First-principles data

compound	symmetry	case	functional	result	experiment
Ti4Ta4Se3S	I4mm	-	r2SCAN+D3(BJ)	lattice constant a 4.706 Å; c lattice constant 19.33 Å; theoretical density 9.187 g/cm^3; mean nearest-neighbour distance 2.597 Å	-
monoclinic WAlO4	C2/m	Ir at the Al position (IrAl), substitution level 1/8	r²SCAN	lattice constant a 9.185 Å; unit-cell parameter b 5.725 Å; c lattice constant 4.591 Å; mean distance between the dopant and its 6 nearest neighbours 2.019 Å; per-atom volume change ΔV/V0 1.557 %	-
monoclinic CePO4	P21/c	-	vdW-DF-cx	lattice constant a 6.449 Å; unit-cell parameter b 7.011 Å; c lattice constant 8.196 Å; interaxial angle β 126.41 °	b = 7.025 Å (powder X-ray diffraction, on the paper's own axes)
rhombohedral ScInN2	R-3m	2 GPa	PBEsol	lattice constant a 3.236 Å; c lattice constant 15.48 Å; theoretical density 6.663 g/cm^3; mean nearest-neighbour distance 2.252 Å; shortest center-to-vertex distance in the N coordination polyhedron 2.234 Å; largest N–ligand distance in the first coordination shell 2.309 Å	-
rhombohedral Ga4Al3P6As	R3m	-	r²SCAN	lattice constant a 3.881 Å; c lattice constant 66.55 Å; theoretical density 3.561 g/cm^3; mean nearest-neighbour distance 2.368 Å; shortest center-to-vertex distance in the As coordination polyhedron 2.406 Å; largest As–ligand distance in the first coordination shell 2.449 Å	-
rhombohedral Pb8SSe3Te4	R-3m	Bi at the Te position (BiTe) (site 1 of 2), substitution level 1/8	r²SCAN	lattice constant a 8.931 Å; c lattice constant 21.93 Å; mean distance between the dopant and its 6 nearest neighbours 3.212 Å; per-atom volume change ΔV/V0 -0.352 %	-
tetragonal Ru4FeAl3	P4/mmm	Mn at the Fe position (MnFe), substitution level 1/4	PBEsol	lattice constant a 4.177 Å; c lattice constant 5.939 Å; mean distance between the dopant and its 8 nearest neighbours 2.558 Å; per-atom volume change ΔV/V0 0.071 %	-
tetragonal AgCuIn2S4	I-42m	-	r²SCAN	lattice constant a 5.682 Å; c lattice constant 11.29 Å; theoretical density 4.822 g/cm^3; mean nearest-neighbour distance 2.379 Å; smallest interatomic separation 2.299 Å	-
orthorhombic Fe3Al2Si4	Cmcm	-	r2SCAN+D3	lattice constant a 3.612 Å; unit-cell parameter b 12.058 Å; c lattice constant 9.924 Å	a = 3.669, b = 12.385, c = 10.147 Å (293 K, diffraction, on the paper's own axes)
tetragonal V5Se4	I4/m	-	r²SCAN	lattice constant a 9.264 Å; c lattice constant 3.341 Å	-
monoclinic Cs4AuHCl2	P2/m	+1.5% [010] uniaxial strain	HSE06	lattice constant a 8.608 Å; unit-cell parameter b 5.043 Å; c lattice constant 8.600 Å; theoretical density 3.781 g/cm^3; mean nearest-neighbour distance 3.478 Å; shortest center-to-vertex distance in the Au coordination polyhedron 3.578 Å	-
trigonal SnGe5Se5Te	P3m1	-	r²SCAN	lattice constant a 4.011 Å; c lattice constant 21.60 Å; theoretical density 5.541 g/cm^3; mean nearest-neighbour distance 2.696 Å	-